Simulation summary

NaTl2AlF6 (Fm-3m)
functional: r²SCAN+rVV10
enthalpy of formation: -3.02 eV atom⁻¹

B2SO6 (C2)
functional: r²SCAN+rVV10
remark: without LO-TO splitting
highest-frequency Γ mode without LO–TO splitting: 1506 cm^-1

Th3NiPt2Al3 (P-62m)
functional: DFT-r2SCAN
calculated electronic band gap: 0.00 eV

hexagonal SrRaAs$_2$ (P$\bar{6}$2m)
functional: DFT-HSE06
calculated lowest direct bandgap: 0.99 eV

rock salt lead monotelluride (Fm$\bar{3}$m)
functional: r²SCAN, of the electrons alone, at long wavelengths
birefringence: 0.000
refractive index n: 4.847
expt.: refractive index 5.48 (at 18520 nm)

Ag2HgSnS4 (P-42c)
functional: r²SCAN+rVV10
magnetic moment: 0.00 Bohr magnetons per atom

eitelite Na$_2$MgC$_2$O$_6$
functional: DFT-HSE06
calculated lowest direct bandgap: 6.68 eV

trigonal W$_3$VC$_3$ (P3m1)
functional: DFT-r2SCAN
enthalpy of formation: -0.16 eV atom⁻¹

tetragonal AlBAs$_2$ (P$\bar{4}$m2)
functional: DFT (LDA)
harmonic mean of the directional hole effective masses: 0.215 m_e

ordered Hf$_{0.75}$Zr$_{0.25}$Se$_2$, two-dimensional crystal
functional: revPBE
E$_{vac}$ − E$_{VBM}$: 5.71 eV

tetragonal W$_2$TaTi (P4mm)
functional: SevenNet-0 (machine-learned potential)
wavenumber of the lowest-lying optical phonon at the Brillouin zone centre (negative if imaginary): 78.88 cm^-1

LiPO3 (R-3c)
functional: DFT-PBEsol
density: 2.691 g/cm3
average nearest-neighbor distance: 1.622 Å
lattice parameter along the a axis: 4.960 Å
c-axis lattice parameter: 14.93 Å
average distance from the P site to its 3 nearest neighbors: 1.493 Å
expt.: LiPO3 (monoclinic, P2/c): density 2.461 g/cm³

(101)-oriented tetragonal YSbS surface (I4/mmm)
functional: r²SCAN+rVV10
work function: 4.76 eV

β-cristobalite silicon(IV) oxide (I$\bar{4}$2d), ε_[001] = -2%, uniaxial
functional: DFT-PBEsol
wavenumber of the lowest-lying optical phonon at the Brillouin zone centre (negative if imaginary): 127.4 cm^-1

alpha-scandium
functional: DFT-PBEsol
bulk modulus B: 57 GPa
expt.: bulk modulus 56.6 GPa (α, close-packed hexagonal, 300 K)

rhombohedral TaTlF$_6$ (R$\bar{3}$)
functional: DFT-r2SCAN
decomposition energy ΔE$_d$ (compound minus competing phases): 27 meV per atom

hexagonal Be (beryllium) (P6$_3$/mmc), ε_[0001] = +1.2%, uniaxial
functional: PBE+D3(BJ)
electronic DOS in a window of about ±0.2 eV centered on the Fermi energy: 0.048 states/eV per atom

hexagonal PbHgSr (P6$_3$mc)
functional: DFT-r2SCAN
density: 8.99 g/cm3
decomposition energy ΔE$_d$ (compound minus competing phases): -41 meV per atom
cohesive energy E$_c$: 2.28 eV atom⁻¹
total DOS at the Fermi energy: 0.12 per eV per atom

FeIr3Sn4 (R3), +2.4% biaxial strain in the (0001) plane
functional: DFT-PBEsol
remark: not the ground state
magnetic moment: 0.19 Bohr magnetons per atom

hexagonal Ag1 Dy3 Ge1 S7 (P6₃)
functional: r²SCAN, of the electrons alone, at long wavelengths
refractive index n: 2.672
birefringence: 0.005

orthorhombic CoF$_3$ (cobaltic fluoride) (Ccce)
functional: r²SCAN+U
calculated electronic band gap: 2.42 eV

orthorhombic PtNaCsP$_2$ (Cmcm)
functional: r²SCAN+rVV10
V/N: 24.9 Å^3/atom

hexagonal RhHfGe (P$\bar{6}$2m)
functional: DFT-r2SCAN
density: 12.02 g/cm3
decomposition energy ΔE$_d$ (compound minus competing phases): 9 meV per atom
cohesive energy E$_c$: 6.15 eV atom⁻¹
total DOS at the Fermi energy: 0.56 per eV per atom

tetragonal Rh$_2$SrP$_2$ (I4/mmm)
functional: DFT-PBEsol
phonon-limited resistivity along the most conductive direction at room temperature: 33.75 μΩ cm
ρ$_{max}$/ρ$_{min}$ over crystal directions: 1.02
resistivity of a square wire of width 8 nm at room temperature: 46.3 μΩ cm

cubic In$_3$MnAs$_4$ (P$\bar{4}$3m)
functional: DFT-PBE
density: 5.22 g/cm3
decomposition energy ΔE$_d$ (compound minus competing phases): 135 meV per atom
cohesive energy E$_c$: 2.95 eV atom⁻¹
total DOS at the Fermi energy: 0.37 per eV per atom

SrCa2Hg3 (P-3m1)
functional: DFT-PBE
calculated electronic band gap: 0.00 eV

tetragonal ordered Ga$_{0.5}$Al$_{0.5}$N (P4/mmm), +1.2% biaxial strain parallel to (001)
functional: DFT-PBEsol
elastic stiffness constant C$_{33}$: 423.7 GPa
elastic stiffness constant C$_{44}$: 254.7 GPa
strain energy per atom: 3.175 meV per atom
mean in-plane stress (negative in compression): 4.746 GPa
isotropic Poisson ratio (VRH): 0.198
aggregate compressional wave velocity V$_P$: 9.032 km/s

hexagonal CdSe (cadmium(II) selenide) (P6$_3$/mmc)
functional: DFT-r2SCAN
V/N: 23.3 Å^3/atom
expt.: CdSe (P63mc): volume 28.05 Å³/atom (diffraction)

orthorhombic Cu$_2$Ni$_3$LaGe$_3$ (Cmcm)
functional: DFT-r2SCAN
decomposition energy ΔE$_d$ (compound minus competing phases): 39 meV per atom
cohesive energy E$_c$: 4.56 eV atom⁻¹
total DOS at the Fermi energy: 0.59 per eV per atom

monoclinic CuAlS$_2$O$_8$ (C2/m)
functional: DFT-r2SCAN
V/N: 12.5 Å^3/atom

rhombohedral Be$_2$B$_3$ (R$\bar{3}$m)
functional: DFT-PBE
V/N: 7.2 Å^3/atom

hexagonal SnRh$_2$Te$_2$ (P6$_3$/mmc)
functional: r²SCAN+rVV10
density: 8.75 g/cm3
cohesive energy E$_c$: 4.44 eV atom⁻¹
total DOS at the Fermi energy: 0.46 per eV per atom